Calculated properties

Nb2O3 [R-3]
functional: HSE06 with spin–orbit coupling
remark: The electrons are so heavy that they may hop rather than move in bands, which the calculation assumes
σ/τ (undoped, 300 K): 0.00048 ×10¹⁸ per Ω m s
σ/τ (undoped, 600 K): 0.12 ×10¹⁸ per Ω m s
σ/τ (undoped, 900 K): 0.83 ×10¹⁸ per Ω m s

LaPdSn2 [P4/nmm, no. 129]
functional: PET-OMat-S (machine-learned potential)
mean atomic volume: 26 Å^3/atom

a-SiN1.333, Sn-for-Si substitution
functional: HSE06
remark: this method missed its lab check in oxides; a learned potential made the glass
standard deviation of the site distribution of vertical levels for the -1 to 0 transition, referenced to the valence band top: 0.43 eV
standard deviation of the site distribution of vertical levels for the -1 to -2 transition, referenced to the valence band top: 0.40 eV
standard deviation of the site distribution of vertical levels for the -2 to -1 transition, referenced to the valence band top: 0.64 eV

BaPt2As2 [C2/m, no. 12]
functional: r2SCAN
nearest-neighbour bond length d(Pt–As): 2.50 Å
nearest-neighbour bond length d(Ba–As): 3.42 Å

MgLa3Y2 [P4/mmm, no. 123], under uniaxial strain of +1.5% in the [110] direction, other dimensions fixed
functional: r2SCAN
remark: doubtful: it relaxed to a cell whose proportions differ from the given one's by over 8%
lowest optical phonon frequency at Γ (imaginary shown as negative): 47.30 cm^-1

Tl2Cr2SiTe6 [C2/m, no. 12]
functional: r²SCAN+rVV10
nearest-neighbour bond length d(Si–Te): 2.72 Å
nearest-neighbour bond length d(Cr–Te): 2.74 Å
nearest-neighbour bond length d(Tl–Te): 3.36 Å

BaLaIrO6 [P312, no. 149]
functional: HSE06
maximum absolute site-projected moment within Ir spheres: 0.78 μ_B
maximum absolute site-projected moment within O spheres: 0.13 μ_B

AlBNP [P3m1, no. 156], under uniaxial strain of -1% in the [1-100] direction
functional: r2SCAN
remark: without LO-TO splitting
maximum zone-center phonon frequency (no LO-TO splitting): 837 cm^-1

Pd6GaSn2 [P-62m, no. 189]
functional: r2SCAN
ε2^inter(0.5 eV): 32
ε2^inter(0.75 eV): 14
ε2^inter(1 eV): 10
ε2^inter(1.25 eV): 7.3
ε2^inter(1.5 eV): 11
ε2^inter(2 eV): 23

Mg4Ag3Sn [R-3m, no. 166]
functional: r2SCAN
C11: 108 GPa
C12: 49.7 GPa
C13: 35.8 GPa
C33: 100 GPa
C44: 19.3 GPa
C14: -18.6 GPa

marcasite FeS2 [Pnnm]
functional: r2SCAN
mh* along a: 0.57 mₑ
hole effective mass along [010]: 1.6 mₑ
c-axis hole effective mass: 2.2 mₑ

Al2SiO5 [Cmcm, no. 63], cell parameters taken from Al2TiO5
functional: r²SCAN+D3(BJ)
computed minimum vertical band gap: 5.476 eV
measured: unstrained Al2SiO5 (Pnma): band gap = 9.1 eV (single crystal, XPS valence edge plus core-level electron energy loss onset)